Simulation summary

Ni2PtAu9 (C2/m) by GGA-PBEsol → DOS near E$_{F}$ (about ±0.4 eV) 0.690 states/eV per atom, G$_{Hill}$ 35.57 GPa, E$_{VRH}$ 100.4 GPa, frequency of the highest optical mode at Γ in the computed cell 209.5 cm^-1, formation energy referenced to the R-3m phases of PtAu$_{3}$ and NiAu$_{3}$ 0.641 meV per atom, Hill-averaged Poisson ratio 0.410
Ti$_{2}$Si$_{2}$O$_{7}$ (C2/m, #12), uniaxially strained by +0.75% along [010] by GGA-PBEsol → DOS near E$_{F}$ (about ±0.4 eV) 0.475 states/eV per atom, spin polarization near the Fermi level 75.03 %, maximum local spin moment 0.676 Bohr magnetons, strain energy E$_{s}$ 0.286 meV per atom, tension-positive uniaxial stress 0.360 GPa
monoclinic wolframite-type CuWO4 (P2/c) by LDA+SOC (remark: not the ground state) → DOS near E$_{F}$ (about ±0.4 eV) 0.326 states/eV per atom, maximum local spin moment 0.499 Bohr magnetons, magnitude of the largest atomic orbital magnetic moment 0.045 Bohr magnetons; vs lab value: CuWO4 (P-1): ordered moment = 0.67 μB (for Cu)
Cr$_{2}$Ti$_{2}$CN$_{3}$ (Cmm2, #35) by r²SCAN → DOS near E$_{F}$ (about ±0.4 eV) 0.299 states/eV per atom, maximum local spin moment 2.577 Bohr magnetons
SnHfS$_{2}$Te$_{2}$ (Imma, #74), biaxially strained by -1.2% in the (001) plane by rev-vdW-DF2 → DOS near E$_{F}$ (about ±0.4 eV) 0.356 states/eV per atom, strain energy E$_{s}$ 1.399 meV per atom, average in-plane normal stress (+ tensile, − compressive) -0.660 GPa
AlAu$_{2}$Mn (P6$_{3}$/mmc, #194) by HSE → DOS near E$_{F}$ (about ±0.4 eV) 0.201 states/eV per atom, spin polarization near the Fermi level 10.70 %, maximum local spin moment 4.571 Bohr magnetons
VZrB$_{4}$ (P6/mmm, #191), (1+1) SL by HISS → DOS near E$_{F}$ (about ±0.4 eV) 0.245 states/eV per atom
Rh3CoNi3Al7 (P1), neutral Ni vacancy (next to 8 Al, 2 Co and 4 Rh), 28-atom cell by AM05 → DOS near E$_{F}$ (about ±0.4 eV) 0.459 states/eV per atom
ordered CuGa$_{0.5}$Al$_{1.5}$ (P-4m2, #115), point defect $\mathrm{Au_{Cu}}$, 1 of 8 replaced by LDA → DOS near E$_{F}$ (about ±0.4 eV) 0.290 states/eV per atom
Sc$_{4}$AsTe$_{4}$ (C2/m, #12) by HSE → DOS near E$_{F}$ (about ±0.4 eV) 0.282 states/eV per atom
ordered Zr$_{0.5}$Ti$_{0.5}$Se$_{1.5}$Te$_{0.5}$ (Pm, #6) by HSE06+D3(BJ) → DOS near E$_{F}$ (about ±0.4 eV) 0.185 states/eV per atom
CsCl-type ruthenium monoaluminide, point defect $\mathrm{As_{Ru}}$, 1 of 16 replaced by HISS → DOS near E$_{F}$ (about ±0.4 eV) 0.307 states/eV per atom
Fe9PtPdNi (Pm), neutral Fe vacancy (next to 8 Fe, 2 Ni, 1 Pd and 1 Pt), 24-atom cell by GGA-PBEsol → DOS near E$_{F}$ (about ±0.4 eV) 1.195 states/eV per atom, spin polarization near the Fermi level -37.36 %, net magnetic moment of the simulation cell (spin only) 47.27 Bohr magnetons, maximum local spin moment 2.699 Bohr magnetons
Ta2AlSn3 (Fmm2) by HSE → DOS near E$_{F}$ (about ±0.4 eV) 0.399 states/eV per atom, G$_{Hill}$ 55.90 GPa, E$_{VRH}$ 141.1 GPa, frequency of the highest optical mode at Γ in the computed cell 304.1 cm^-1, Hill-averaged Poisson ratio 0.262, longitudinal acoustic velocity (polycrystalline average) 4.298 km s⁻¹
Co$_{4}$Fe$_{3}$CrMn$_{3}$Si$_{5}$ (R3m, #160) by GGA-PBEsol (remark: doubtful) → DOS near E$_{F}$ (about ±0.4 eV) 0.554 states/eV per atom, spin polarization near the Fermi level 75.23 %, maximum local spin moment 2.495 Bohr magnetons, formation energy referenced to the R3m phases of Mn$_{3}$Cr$_{5}$Fe$_{3}$Si$_{5}$ and Mn$_{3}$Fe$_{3}$Co$_{5}$Si$_{5}$ -9.666 meV per atom
MoPd12Au3 (P4/mmm), neutral Pd vacancy (site 2 of 5), 32-atom cell by r²SCAN → DOS near E$_{F}$ (about ±0.4 eV) 1.035 states/eV per atom
Al$_{5}$Ag$_{3}$ (P3m1, #156), point defect $\mathrm{Zn_{Al}}$ (site 6 of 10), Zn doping level: 10% by LDA → DOS near E$_{F}$ (about ±0.4 eV) 0.352 states/eV per atom
TiHf$_{2}$N$_{3}$ (P2$_{1}$/m, #11), point defect $\mathrm{Zr_{Hf}}$ (site 1 of 2), Zr doping level: 12.5% by rMS-RPBEl → DOS near E$_{F}$ (about ±0.4 eV) 0.355 states/eV per atom
Mg2Cu3Ga (P63/mmc), Sn substituting for Ga, 16.7% Sn by GGA-PBEsol → DOS near E$_{F}$ (about ±0.4 eV) 0.261 states/eV per atom
ordered BaYAs$_{0.5}$P$_{0.5}$ (Imma, #74), in the Ba$_{2}$Sc$_{2}$AsP lattice by HSE03 → DOS near E$_{F}$ (about ±0.4 eV) 0.696 states/eV per atom
ordered Ta$_{0.5}$Nb$_{0.5}$Pd$_{3}$ (Pmm2, #25), (1+1) SL by SOGGA → DOS near E$_{F}$ (about ±0.4 eV) 0.544 states/eV per atom
Pd$_{3}$Ca$_{2}$Sb (P6$_{3}$/mmc, #194), point defect $\mathrm{Sn_{Sb}}$, 1 of 6 replaced by GGA-PBEsol → DOS near E$_{F}$ (about ±0.4 eV) 0.480 states/eV per atom
Ni$_{4}$PdFe$_{4}$Mn (P4mm, #99) by GGA-PBEsol → DOS near E$_{F}$ (about ±0.4 eV) 0.941 states/eV per atom, spin polarization near the Fermi level -24.00 %, maximum local spin moment 3.055 Bohr magnetons
Sn$_{3}$Ru$_{4}$Sc (I4/mmm, #139), point defect $\mathrm{Al_{Sn}}$ (site 2 of 2), 1 of 12 replaced by GGA-PBEsol → DOS near E$_{F}$ (about ±0.4 eV) 0.395 states/eV per atom